Within HSE, Bi₃ScS₆ (bismuth scandium sulfide) in R3̄ is found to have an energy of formation of -0.76 eV per atom.
NaIr₃B₂ (sodium iridium boride) in P6/mmm was studied in r²SCAN, where its energy of formation equals -0.32 eV per atom.
Within r²SCAN, Ca2O in P42/mnm is found to have an energy of formation of -1.86 eV per atom.
Within vdW-DF2, ZrTiSSe₃ in Pm (remark: doubtful: it includes the strain energy of another functional's geometry) is found to have an energy of formation of -1.34 eV per atom.
Ca₃S₂BrCl in Cm was studied in LDA (remark: doubtful: it includes the strain energy of another functional's geometry), where its energy of formation equals -2.35 eV per atom.
Au₂HgCl₂Br₂ in C2 was studied in LDA (remark: doubtful: it includes the strain energy of another functional's geometry), where its energy of formation equals -0.37 eV per atom.
When CaAl2O4 (P21/c) is measured, the formation enthalpy is -2320 kJ/mol (298 K, thermochemical tables). Within r²SCAN, CaAl2O4 in P21/m is found to have an energy of formation of -3.33 eV per atom.
In₄GeSb₂S in I4̄2m was studied in mBEEF, where its energy of formation equals -0.21 eV per atom.
La₅Bi₃Al₈O₂₄ (lanthanum bismuth aluminum oxide) in R3 was studied in r²SCAN, where its energy of formation equals -3.10 eV per atom.
Ca₂NiCu₃Ga₄ intermetallic in P4̄m2 was studied in r²SCAN, where its energy of formation equals -0.36 eV per atom.
BaSr₃Zr₄O₁₂ (barium strontium zirconium oxide) in Amm2 was studied in LAK (remark: doubtful: it includes the strain energy of another functional's geometry), where its energy of formation equals -3.65 eV per atom.
Within r²SCAN, Hf₂IrAu₃ intermetallic in P4mm is found to have an energy of formation of -0.68 eV per atom.